First-principles data

Within DFT (r2SCAN), YCu2As2O4Te2 (space group C2/m) is found to have a closest As–O contact distance of 1.74 Å, a closest Y–O contact distance of 2.33 Å and a closest Cu–Te contact distance of 2.58 Å.
Within DFT (r2SCAN), Ba2 Ga2 In1 (space group C2/c) is found to have an unscreened intraband plasma energy of 2.51 eV, a minimum unscreened ħω_p over polarizations of 1.74 eV, a lowest-energy plasmon of 10.14 eV, a plasmonic figure of merit −ε′/ε″ at 633 nm of 0.12, a solar absorptance at zero transmittance of 45 % and a daylight transmittance of a 10 nm film of 30 %.
Au1 Bi2 La1 (space group I4/mmm) was studied in r2SCAN+rVV10, where its mean atomic volume equals 28 Å³ per atom.
Within r2SCAN+rVV10, Re(0001) on Ta-ended TaB2(0001) (aluminium diboride structure) (remark: this method failed its lab check) is found to have a work of separation W_sep of 5.84 J m⁻², a Wad (capped at 2γ_metal) of 5.84 J m⁻² and an angle of contact of 35 °.
Within DFT (r2SCAN), Cu6AuGa2 (space group Immm) is found to have a N(EF) with SOC of 0.29 per eV per atom.
Within DFT (r2SCAN), C4 Sc2 Ta1 W1 (space group P2/m) is found to have a N(EF) of 0.24 per eV per atom.
Within r2SCAN+rVV10, a disordered solid solution of W0.75Cr0.25Te2 (space group P63/mmc) is found to have an E_f of -0.1 eV per atom.
La1 Li1 Mg1 Pd2 (space group I-4m2) (+0.8% axial strain in the [100] direction) was studied in PET-OMAD-S (machine-learned potential), where its mean atomic volume equals 20 Å³ per atom.
Within DFT-PBEsol, Al2 Co3 Pt1 Rh2 (space group Pmmm) is found to have a mean atomic volume of 13 Å³ per atom.
Within DFT (r2SCAN), Al1 Ca1 Y2 (space group Immm) is found to have a partial DOS of Ca 3d states at EF per eV and Ca atom of 0.29, a partial DOS of Y 4d states at EF per eV and Y atom of 0.68 and a partial DOS of Al 3p states at EF per eV and Al atom of 0.30.
Ag4 Ca5 Mg1 (space group P4/mmm) was studied in DFT (r2SCAN), where its E_f equals -0.2 eV per atom.
Within DFT (r2SCAN), Bi4 Ca1 O9 (space group P2/c) is found to have a κ_lat along the a axis at 300 K from the phonon Boltzmann equation in r2SCAN of 1.48 W m-1 K-1, a r2SCAN lattice thermal conductivity κL in the b direction at 300 K from the phonon Boltzmann equation of 1.38 W m-1 K-1, a c-axis lattice thermal conductivity at 300 K from the Boltzmann transport equation with r2SCAN of 1.81 W m-1 K-1, a κ-weighted median phonon MFP (r2SCAN, BTE, 300 K) of 19.1 nm, an average LTC at 300 K excluding isotope scattering, from r2SCAN Boltzmann transport calculations of 1.56 W m-1 K-1 and a four-phonon contribution to the total scattering rate of heat-carrying phonons at 300 K (BTE, r2SCAN) of 9.7 %.
Cd1 Se5 Sn4 (space group I4/mmm) was studied in DFT-PBEsol, where its lattice constant a equals 4.179 Å, its lattice constant c equals 29.31 Å, its ρ equals 6.370 g/cm3 and its mean nearest-neighbor separation equals 2.858 Å.
Experimentally, Cu2V2O7 (P-1) has a volume of 12.24 Å³/atom (diffraction). Cu2V2O7 (space group P-1) was studied in r2SCAN+U, where its mean atomic volume equals 12 Å³ per atom.
Within DFT (r2SCAN), Au9 Hf1 (space group C2/m) is found to have an interband imaginary permittivity ε″ at 3 eV of 11 and an interband imaginary permittivity ε″ at 5 eV of 7.0.
Within HSE06+D3, Al3 In1 Sb4 (space group Pmn21) is found to have a mean atomic volume of 29 Å³ per atom.
Within r2SCAN+rVV10, C2H6TeSBr4 (space group P-1) is found to have a C 2p orbital occupancy per atom of 3.4, a H 1s orbital occupancy per atom of 0.6, an occupied H 1s band centre relative to the VBM of -5.15 eV, a Te 5s orbital occupancy per atom of 2.0, an occupied Te 5s band centre relative to the VBM of -11.11 eV and a Te 5p orbital occupancy per atom of 2.9.
Within r2SCAN+U+rVV10 shifted to the HSE06 gap, Cl6 Co1 Rb1 V1 (space group C2) is found to have a n(0) of 1.73, an ion-clamped dielectric constant of 2.99, a refractive index n (λ = 589 nm) of 1.76, a long-wavelength Δn of 0.035, a Δn at 589 nm of 0.044 and a νd of 28.
Ir(111) on Pd2Si(11−21) (Fe2P structure) was studied in r2SCAN+rVV10, where its work of separation W_sep equals 4.15 J m⁻², its Wad (capped at 2γ_metal) equals 4.15 J m⁻², its angle of contact equals 65 ° and its separation between the metal and substrate slabs equals 1.86 Å.
Mg2SiO4 (space group P-3m1) was studied in DFT (r2SCAN), where its C11 equals 187 GPa, its C12 equals 82.0 GPa, its C13 equals 65.5 GPa, its C33 equals 363 GPa, its C44 equals 84.8 GPa and its C14 equals 11.5 GPa.
Within r2SCAN + spin-orbit coupling, electrons in the conduction band of Tb(HCO2)3 (terbium(III) formate) (space group R3m) is found to have a thermopower at 600 K for a doping level of 1e+18 cm⁻³ of -678 μV K⁻¹, a thermopower at 600 K for a doping level of 1e+19 cm⁻³ of -480 μV K⁻¹, a thermopower at 600 K for a doping level of 1e+20 cm⁻³ of -286 μV K⁻¹ and a thermopower at 600 K for a doping level of 1e+21 cm⁻³ of -116 μV K⁻¹.
Within DFT (r2SCAN), a Hf substitutional on In neighboring a vacant Zn site in InGaZnO4 (IGZO) (space group P2/m) (ordered alloy phase) is found to have an association energy ((Hf_In–Va_Zn)¹⁻ from Hf_In¹⁺ + Va_Zn²⁻, isolated defects minus complex) of 0.92 eV.
Ba25 O32 Ra7 (space group Pm-3m) was studied in DFT (r2SCAN), where its shear elastic modulus equals 36 GPa and its Young's modulus (Y) equals 93 GPa.
Within DFT (r2SCAN), Mg1 Zn3 Zr5 (space group P63/mcm) is found to have a TN of 289 K, a MFA critical temperature Tc of 367 K, a ΘCW of 160 K, a bandwidth of the spin-wave dispersion of 209 meV, a highest magnon speed of 56 km s⁻¹ and a slowest spin-wave velocity vsw of 30 km s⁻¹.